formula & space group & case & method & remark & result & observed \\
\hline
Ca$_3$YSb$_3$ & C2 & - & r2SCAN+rVV10 & - & enthalpy of formation -1.3 eV atom⁻¹ & - \\
ThTeF2 & Cmcm & - & r2SCAN+D4 & - & net spin moment 0.0 Bohr magnetons per atom & - \\
SrCaPd & F$\bar{4}$3m & - & DFT (r2SCAN) & - & enthalpy of formation -0.4 eV atom⁻¹ & - \\
LiOsBe$_3$Si & R3m & - & DFT (r2SCAN) & - & line resistivity at 8 nm linewidth and 300 K (square cross-section, r2SCAN) 46.5 μΩ·cm & - \\
CuSnTaS5 & P21/m & - & DFT (r2SCAN) & - & electron effective mass in the lightest direction 0.23 m₀; electron density-of-states effective mass 1.40 m₀; energy separation to the next conduction band at the CBM 0.09 eV; smallest vertical gap to the next band up among states near the conduction band edge 0.06 eV; hole effective mass in the lightest direction 0.45 m₀; density of states effective mass of holes m$_{dh}$ 3.16 m₀ & - \\
LiNiGa$_2$ & Fm$\bar{3}$m & - & DFT (PBE) & - & computed E$_g$ 0.0 eV & - \\
TiZrN$_2$ & P$\bar{6}$m2 & - & WC & - & atomic volume 11 Å^3/atom & - \\
cinnabar mercuric telluride & - & under an applied pressure of 1 GPa & PW91 & - & lowest zone-center optical phonon frequency (negative if imaginary) 32.69 cm-1 & - \\
LaPaO$_4$ & I4$_1$/amd & - & DFT (r2SCAN) & - & D$_{calc}$ 8.56 g/cm3; signed distance to the hull of all other phases (positive above) 36 meV per atom; atomization energy per atom 7.56 eV atom⁻¹ & - \\
KGeO(PO4) & Pna21 & - & DFT (r2SCAN) & - & computed E$_g$ 4.4 eV & - \\
BaIr & P6$_3$/mmc & - & r2SCAN+rVV10 & - & enthalpy of formation -0.3 eV atom⁻¹ & - \\
Mo$_3$Cu & Pm$\bar{3}$m & - & DFT (LDA) & - & enthalpy of formation 0.2 eV atom⁻¹ & - \\
Li$_5$CuS$_3$ & Cccm & - & hybrid DFT (HSE06) & - & computed E$_g$ 3.4 eV & - \\
K$_2$BaI$_4$ & I$\bar{4}$2d & - & r2SCAN+rVV10 & - & D$_{calc}$ 4.19 g/cm3; signed distance to the hull of all other phases (positive above) 3 meV per atom; atomization energy per atom 3.27 eV atom⁻¹ & K2BaI4 (I-43d): density = 4.12 g/cm³ (Eu-doped) \\
magnesia (MgO) & Fm$\bar{3}$m & (111) plane strained biaxially by -3.6% & LAK & - & computed E$_g$ 6.4 eV & unstrained MgO (magnesia, Fm-3m): band gap = 7.8 eV \\
Mg$_2$Zn$_2$Mo$_5$N$_9$ & R3m & - & DFT (PBEsol) & - & atomic volume 10 Å^3/atom & - \\
rutile stannic oxide & - & - & DFT (r2SCAN) & - & directionally averaged hole effective mass (harmonic mean) 1.409 m₀ & - \\
Mg$_2$BeN$_2$ & I4/mmm & - & r2SCAN+rVV10 & - & D$_{calc}$ 2.03 g/cm3; atomization energy per atom 4.41 eV atom⁻¹ & - \\
Na$_2$InSn & P$\bar{3}$m1 & - & r2SCAN+rVV10, for the best-conducting or the mean polarisation & - & lowest plasmon energy ħω_p (highest-conductivity or averaged polarization) 10.87 eV & - \\
ScInN$_2$ & R$\bar{3}$m & - & DFT (PBEsol) & - & atomic volume 12 Å^3/atom & - \\
alpha-Ti & P63/mmc & -1.2% biaxial strain in the (0001) plane & spline MEAM (force field) & - & atomic volume 17 Å^3/atom & unstrained Ti (P63/mmc): volume = 17.66 Å³/atom (diffraction) \\
PdCd & P4/mmm & - & DFT (PBEsol) & - & atomic volume 17 Å^3/atom & volume = 16.64 Å³/atom (diffraction) \\
In$_2$SeS & P6$_3$mc & two-dimensional structure, 2 layers thick & PBE+D3(BJ) & doubtful & surface electron affinity (EA) 4.8 eV & - \\
BiSbSe$_2$Te & - & two-dimensional structure, two monolayers in the same orientation, selenium above selenium & DFT (LDA) & doubtful: it includes the strain energy of another functional's geometry & interlayer binding energy E$_b$ of the two sheets 0.122 J/m2 & - \\
SrCa$_3$Cu & Cmcm & - & DFT (r2SCAN) & - & enthalpy of formation 0.0 eV atom⁻¹ & - \\
BiPO4 & P21/m & - & DFT (r2SCAN) & - & atomic volume 14 Å^3/atom & volume = 13.44 Å³/atom (diffraction) \\
Ba$_2$LaI$_2$Br$_5$ & P2$_1$/m & - & a learned potential, harmonic, on a structure that the potential relaxed and DFT didn't & - & MLIP-predicted lowest ω$_{opt}$(Γ) (< 0 if imaginary) 22 cm-1; MLIP highest zone-center phonon frequency without the non-analytical correction 172 cm-1; lowest vibrational wavenumber among modes that double the unit cell (machine-learned force field, negative when imaginary) -30 cm-1; imaginary soft-mode frequency from an ML potential (most negative value, 0 if none) -30 cm-1; highest phonon frequency from a machine-learned interatomic potential 179 cm-1 & - \\
YAuO$_2$ & R$\bar{3}$m & - & hybrid DFT (HSE06) & - & computed minimum direct band gap 3.60 eV; D$_{calc}$ 8.02 g/cm3; signed distance to the hull of all other phases (positive above) 30 meV per atom & - \\
Na5TaO5 & C2/c & temperature: 300 & Boltzmann equation in r2SCAN & - & average κ$_L$ (r2SCAN, 300 K) 3.06 W/(m·K); κ$_{lat}$ along the lowest-conductivity axis (T = 300 K, BTE, r²SCAN) 2.56 W/(m·K); anisotropy factor κ$_{lat}$(max)/κ$_{lat}$(min) at T = 300 K from the BTE with the r2SCAN meta-GGA 1.46; mean relative phonon linewidth at 300 K (BTE, r2SCAN) 3.3 %; relative coherence contribution to the lattice thermal conductivity at 300 K (BTE, r2SCAN) 15 % & - \\
AlB$_6$P$_7$ & Fmm2 & - & PBE+D3(BJ) & - & atomic volume 16 Å^3/atom & - \\
LaEuON & P4/mmm & - & DFT (r2SCAN) & - & D$_{calc}$ 7.68 g/cm3; atomization energy per atom 5.72 eV atom⁻¹; density of states at the Fermi level 0.54 per eV per atom & - \\
WPdSi & F$\bar{4}$3m & - & DFT (r2SCAN) & - & atomic volume 17 Å^3/atom & - \\